DFT results

Calculations on NaPa3O8 [C2/m] with optB86b-vdW yield an E_f of -3.62 eV atom⁻¹.

With vdW-DF2, we obtain for NbRuRhAl [P4mm] (remark: doubtful: it includes the strain energy of another functional's geometry) an E_f of -0.55 eV atom⁻¹.

Calculations on NbTa₂CN₂ [Amm2] with PET-OMat-S (machine-learned potential) yield an E_f of -0.89 eV atom⁻¹.

Calculations on TiHf₃B₈ [P6/mmm] with MS2 (remark: doubtful: it includes the strain energy of another functional's geometry) yield an E_f of -1.02 eV atom⁻¹.

With r2SCAN+rVV10, we obtain for ZnPb₂I₆ [Pm] an E_f of -0.68 eV atom⁻¹.

Calculations on zinc-blende CuCl [F4̄3m] with HSE06 hybrid DFT yield an E_f of -0.65 eV atom⁻¹. As measured, it has a formation enthalpy of -137 kJ/mol (298 K).

Calculations on CdTe with DFT (PBEsol) yield an E_f of -0.38 eV atom⁻¹. Experiment gives CdTe (F-43m) a formation enthalpy of -22.1 kcal/mol (zincblende).

With r2SCAN meta-GGA, we obtain for GaRh₂La [P6₃/mmc] an E_f of -0.77 eV atom⁻¹.

With r2SCAN meta-GGA, we obtain for VTiB [P6̄2m] an E_f of -0.54 eV atom⁻¹.

Calculations on ScBS₃ [R3̄c] with MACE-MPA-0 (machine-learned potential) yield an E_f of -1.07 eV atom⁻¹.

Calculations on Rh₂CaB₂ [Fddd] with r2SCAN meta-GGA yield an E_f of -0.70 eV atom⁻¹.

Calculations on TiNbS₄ [Pmn2₁] with DFT (PBEsol) yield an E_f of -1.11 eV atom⁻¹.

With SevenNet-0 (machine-learned potential), we obtain for ScAl2N3 [I-4m2] an E_f of -1.45 eV atom⁻¹.

With r2SCAN meta-GGA, we obtain for HfTiO4 [Cmm2] an E_f of -3.51 eV atom⁻¹. In the lab, HfTiO4 (orthorhombic alpha-PbO2 type, disordered, Pbcn) shows a formation enthalpy of -2034 kJ/mol (powder, 298 K, oxide-melt solution calorimetry with tabulated oxide enthalpies).

With r2SCAN+rVV10, we obtain for Ca₂PN₃ [Cmce] an E_f of -1.40 eV atom⁻¹.

With r2SCAN meta-GGA, we obtain for Zr5Sb3P [P63/mcm] an E_f of -1.01 eV atom⁻¹.

With r2SCAN meta-GGA, we obtain for Be₄CaBaP₄ [Cmmm] an E_f of -0.81 eV atom⁻¹.

With r2SCAN meta-GGA, we obtain for Ni₄NdSr₂ [R3̄m] an E_f of -0.14 eV atom⁻¹.

Calculations on CoReP [Pnma] with r2SCAN+rVV10 yield an E_f of -0.32 eV atom⁻¹.

With r2SCAN+rVV10, we obtain for LuCrSe3 [Pnma] an E_f of -1.38 eV atom⁻¹.

With PET-MAD-S 1.6 (machine-learned potential), we obtain for Al₂AgTi [P6̄m2] an E_f of -0.18 eV atom⁻¹.

Calculations on Ag3SBr3Cl [C2] with r2SCAN+rVV10 yield an E_f of -0.38 eV atom⁻¹.

Calculations on GeNF [R3̄m] with r2SCAN+rVV10 yield an E_f of -1.12 eV atom⁻¹.

Calculations on CaGeP₂S₆ [Pc] with r2SCAN+rVV10 yield an E_f of -0.77 eV atom⁻¹.